Calculated properties

formula	space group	case	functional	volume [Å³ per atom]	lab value
NaLiFeO3	C2/c, #15	-	r2SCAN+U	9.7	-
ZnGaBS4	I-4, #82	-	HSE06 hybrid DFT	18.1	-
Dy5Pd2Sb	I4/mcm	-	r2SCAN meta-GGA	25.2	-
phenakite (Be2SiO4)	-	-	r2SCAN0	8.7	volume = 8.82 Å³/atom (diffraction)
Sn2O	P-3m1, #164	-	DFT-LDA	18.4	-
Na7O2I3	I4/mmm, #139	-	r2SCAN meta-GGA	22.8	-
BaV2O5F	P1, #1	-	r2SCAN+U	15.4	-
cubic InP	F-43m, #216	at 3 GPa	GFN1-xTB (tight binding)	25.6	InP (F-43m) at ambient pressure: volume = 25.27 Å³/atom (diffraction)
chalcopyrite MgSiP2	-	-	r2SCAN+rVV10	20.7	volume = 20.65 Å³/atom (diffraction)
CaIrGeH	P4/nmm, #129	-	r2SCAN meta-GGA	16.1	-
Ca2IrSiCl	R3m, #160	-	r2SCAN+rVV10	22.6	-
LaSbTe	Pnma, #62	-	r2SCAN meta-GGA	31.9	-
CoBe4N	C2/m, #12	-	r2SCAN meta-GGA	7.8	-
wurtzite-derived Mg2PN3	-	-	r2SCAN meta-GGA	10.8	volume = 10.87 Å³/atom (diffraction)
Zn2STe	P3m1, #156	-	Stillinger-Weber (force field)	24.3	-
C15 PrOs2	-	-	r2SCAN meta-GGA	19.0	volume = 18.75 Å³/atom (diffraction)
Rb	Im-3m	at 6 GPa	DFT (PBEsol)	44.6	Rb (Im-3m) at ambient pressure: volume = 88.37 Å³/atom (77 K, diffraction)
B33 TiNi	-	-	r2SCAN meta-GGA	13.5	TiNi (P21/m): volume = 13.64 Å³/atom (diffraction)
BeZnSeTe	P3m1, #156	under biaxial strain of -1% in the (0001) plane	optB86b-vdW+U	22.3	-
EuTl2Sb2	P-3m1, #164	-	r2SCAN meta-GGA	33.5	-
MoO3	P4/nmm, #129	-	r2SCAN+U	14.2	MoO3 (Pnma): volume = 12.68 Å³/atom (diffraction)
Co3F10	P-1	-	r2SCAN+U	12.9	-
Cs2RbCdI5	I4/mcm, #140	-	r2SCAN+rVV10	45.9	-
C5H3N2Cl5	P1	-	r2SCAN meta-GGA	16.8	-